| compound | symmetry | case | theory | remark | result | lab value |
|---|---|---|---|---|---|---|
| Ca4Pd2Pt | R-3m, No. 166 | - | r2SCAN | - | volume 24.5 Å³/atom | - |
| β-ZrSi | Cmcm | - | r2SCAN | - | volume 17.6 Å³/atom | volume 17.49 Å³/atom (diffraction) |
| VPo2 | C2/m, No. 12 | (101) facet | r2SCAN+rVV10 | perhaps lowered by a distortion | surface energy 0.48 J/m2 | - |
| ZrSe2 | P63mc | at 600 K | r2SCAN+rVV10 | - | frequency below which heat is carried (50%) 49 cm-1; frequency below which heat is carried (90%) 125 cm-1 | - |
| La2NTe | P4/nmm, No. 129 | - | r2SCAN+rVV10 | - | volume 26.3 Å³/atom | - |
| Na2AgNpS4 | P2/m, No. 10 | - | r2SCAN | - | net moment 0.00 μB/atom | - |
| Al2GeBr8 | C2/m | - | r2SCAN+rVV10 | - | rms displacement along one axis at 298 K (Al) 0.171 Å; rms displacement along one axis at 298 K (Ge) 0.184 Å; rms displacement along one axis at 298 K (Br) 0.197 Å | - |
| Th3P4-type Th3As4 | - | - | r2SCAN+rVV10 | - | shear modulus 57.4 GPa; Young's modulus 146 GPa | - |